1. zinc-blende GaP: r2SCAN meta-GGA elastic constant (C11) 143 GPa, elastic constant (C12) 60.9 GPa, elastic constant (C44) 73.2 GPa [experiment: C11 = 140.5 GPa (quoted from Yogurtcu et al. 1981), C12 = 62.53 GPa (single crystal, 300 K), C44 = 70.33 GPa (single crystal, 300 K)]
2. Ba2AlS4(100) surface (P-1), S-terminated, with AlS beneath, from the bulk band edges: r2SCAN+rVV10 surface ionization energy 4.88 eV
3. Lu3MnFeSb3O14 (R-3m): DFT (PBEsol) (remark: not the ground state) density of states within about 0.4 eV of the Fermi level 0.257 states/eV per atom, spin polarisation near the Fermi level -14.10 %, largest spin moment on one atom 4.376 μB
4. ordered In1.5Al0.5F3 (Fmmm): r2SCAN shifted to the HSE06 gap computed onset above band gap 0.09 eV, onset of direct absorption at 10 per μm 2.09 eV, efficiency of an ideal solar cell 0.5 μm thick by direct absorption 24.5 %
5. a-ITZO (Zn:Sn:In = 55:30:15): r2SCAN+rVV10 (remark: a learned potential made the glass) mean Born charge (In) 3.27 e, mean Born charge (O) -2.07 e, mean Born charge (Sn) 3.92 e, mean Born charge (Zn) 2.14 e
6. K2GeSe4 (P21/c): HSE06 hybrid DFT computed band gap 2.72 eV
7. SrBi2O4 (R-3m), electrons as charge carriers: r2SCAN with spin–orbit coupling Seebeck coefficient at 300 K (doping 1e+18 per cm³) -707 μV/K, Seebeck coefficient at 300 K (doping 1e+19 per cm³) -508 μV/K, Seebeck coefficient at 300 K (doping 1e+20 per cm³) -310 μV/K, Seebeck coefficient at 300 K (doping 1e+21 per cm³) -116 μV/K
8. Sr3Ce2ThP6 (C2/m): r2SCAN+rVV10 energy above hull 1 meV/atom, cohesive energy 5.06 eV/atom, density 4.96 g/cm³, formation energy with spin-orbit coupling -1.547 eV/atom
9. Ag2SeF6 (C2/m), electrons as charge carriers: r2SCAN with spin–orbit coupling Seebeck coefficient at 900 K (doping 1e+18 per cm³) -772 μV/K, Seebeck coefficient at 900 K (doping 1e+19 per cm³) -574 μV/K, Seebeck coefficient at 900 K (doping 1e+20 per cm³) -378 μV/K, Seebeck coefficient at 900 K (doping 1e+21 per cm³) -194 μV/K
10. HgxZn1−xTe (x = 0.629) (F-43m), random substitutional alloy: HSE06 hybrid DFT computed band gap with spin-orbit coupling 0.46 eV, computed gap bowing 0.35 eV
11. SrV4O8 (C2/m): GW (G0W0 from HSE06) computed least direct gap 2.30 eV, computed band gap with spin-orbit coupling 2.27 eV, distance between the two spins' valence tops 2.82 eV, distance between the two spins' conduction bottoms 0.37 eV, quasiparticle weight at valence top 0.73, quasiparticle weight at conduction bottom 0.73
12. Be3Zn2SeTe4 (R3m), -2.25% uniaxial strain along [11-20], other dimensions held: r2SCAN meta-GGA lowest optical phonon at the zone centre (negative if imaginary) 38.46 cm⁻¹
13. hexagonal La2O3 (P-3m1), interstitial H next to interstitial O: HSE06 hybrid DFT binding energy (positive if they attract) (H_i(+1) + O_i(0) → H_i–O_i(+1)) 0.00 eV, binding energy (positive if they attract) (H_i(+1) + O_i(-2) → H_i–O_i(-1)) 0.90 eV
14. GaAl3P2Sb2 (R3m): r2SCAN meta-GGA (remark: doubtful: differences from other cells or methods may come from unequal k-meshes, smearings or other settings) lowest optical phonon at the zone centre (negative if imaginary) 46.35 cm⁻¹
15. Ca8Ga2Si (C2/m): r2SCAN meta-GGA elastic constant (C11) 45.2 GPa, elastic constant (C12) 17.9 GPa, elastic constant (C13) 14.1 GPa, elastic constant (C22) 63.1 GPa, elastic constant (C23) 20.0 GPa, elastic constant (C33) 52.6 GPa
16. C4H8N2O2 (Pbca): r2SCAN+rVV10 distance to the next valence band 0.00 eV
17. monoclinic HfO2 (P21/c), pair made of substitutional S on the O site and the N interstitial (S_O–N_i): HSE06 hybrid DFT (remark: S_O–N_i(-1) can rearrange into a lower defect; S_O–N_i(-3) may not be converged; S_O–N_i can rearrange into a lower defect; a level of S_O–N_i may be missing) transition level above valence band (-1/-3) 3.58 eV, transition level below conduction band (-1/-3) 2.10 eV
18. ScBa2TaO6 (Amm2): DFT (PBEsol) (remark: doubtful) mean electronic relative permittivity 5.129, long-wavelength refractive index (mean over directions) 2.265
19. SrAg3Ge (P4/nmm): r2SCAN meta-GGA bulk modulus 63 GPa
20. orthorhombic LiMnO2: PBE0 computed least direct gap 4.34 eV, density 4.25 g/cm³, energy above competing phases -48 meV/atom [experiment: density = 4.2 g/cm³ (orthorhombic)]
21. CaYAg2Ga4 (Amm2): r2SCAN meta-GGA absorption of a small sphere in water (400 to 700 nm) 15 μm²/μm³, absorption of a small sphere in water (700 to 1350 nm) 4.5 μm²/μm³
22. monolayer MoSe2 on Au(111): r2SCAN+rVV10 unrelaxed work of separation 0.672 J/m², spacing 2.855 Å, work function of the contact 5.236 eV, change of vacuum level on adding the sheet -0.685 eV
23. SrCaAgBi (F-43m), hole-type charge carriers: r2SCAN with spin–orbit coupling (remark: The undoped crystal's own electrons and holes change the coefficient by 10 μV/K or more up to 10¹⁹ per cm³ at 300 K, up to 10²⁰ at 600 K and up to 10²⁰ at 900 K, and the second set's often at heavier doping and lower temperature too. Those values, of which some even have their sign reversed, hang on the gap, and on giving electrons and holes the same relaxation time. r2SCAN usually makes a gap too narrow. HSE06 gives these bands a gap of 0.05 eV) Seebeck coefficient at 600 K (doping 1e+18 per cm³) -46 μV/K, Seebeck coefficient at 600 K (doping 1e+19 per cm³) -26 μV/K, Seebeck coefficient at 600 K (doping 1e+20 per cm³) 108 μV/K, Seebeck coefficient at 600 K (doping 1e+21 per cm³) 66 μV/K
24. B2SeS2 (I41md), temp. 300 K: r2SCAN meta-GGA lattice thermal conductivity within one 100 nm grain (a) 7.8 W/(m K), lattice thermal conductivity within one 100 nm grain (b) 7.8 W/(m K), lattice thermal conductivity within one 100 nm grain (c) 6.8 W/(m K)